Measured properties

As measured, AgGaTe2 (I-42d) is found to have a band gap of 1.32 eV.